Formula  Space group  Case  experiment  Theory  Remark  Heat of formation [eV per atom]
cubic Pd-In compound PdIn2  Fm-3m  -  -  MACE-MPA-0 (machine-learned potential)  -  -0.40
monoclinic In2 Si1 Te6  C2/c  -  -  r²SCAN+rVV10  -  -0.16
orthorhombic Li-Au-Sn compound LiAu2Sn2  Pmmn  -  -  r²SCAN  -  -0.31
ZB GaAs  -  -  formation enthalpy -71 kJ/mol (298 K)  r²SCAN+D3  -  -0.45
SrInBi  P3m1  -  -  r²SCAN+rVV10  -  -0.64
YCu  Pm-3m  -  formation enthalpy -39 kJ/mol  optB86b-vdW  -  -0.28
K2NiF4-type Sr2RuO4  -  -  -  BEEF-vdW  -  -2.14
C4H2CsN3O4  P21/c  -  -  r²SCAN+rVV10  -  -0.75
tetragonal Pt-Au-In compound Pt6AuIn  P4/mmm  -  -  r²SCAN  -  -0.18
tetragonal Na2AgBiS4 (sodium silver bismuth sulfide)  P-42c  P-4 chemical order, 67% hetero-pairs  -  AM05  doubtful: it includes the strain energy of another functional's geometry  -0.36
tetragonal Ta-Nb-Co-Al compound TaNbCo4Al6  I4/mmm  -  -  optPBE-vdW  -  -0.49
monoclinic Al2 As1 Bi1 Ge2 Sr4  Pm  -  -  HSE  doubtful: it includes the strain energy of another functional's geometry  -0.63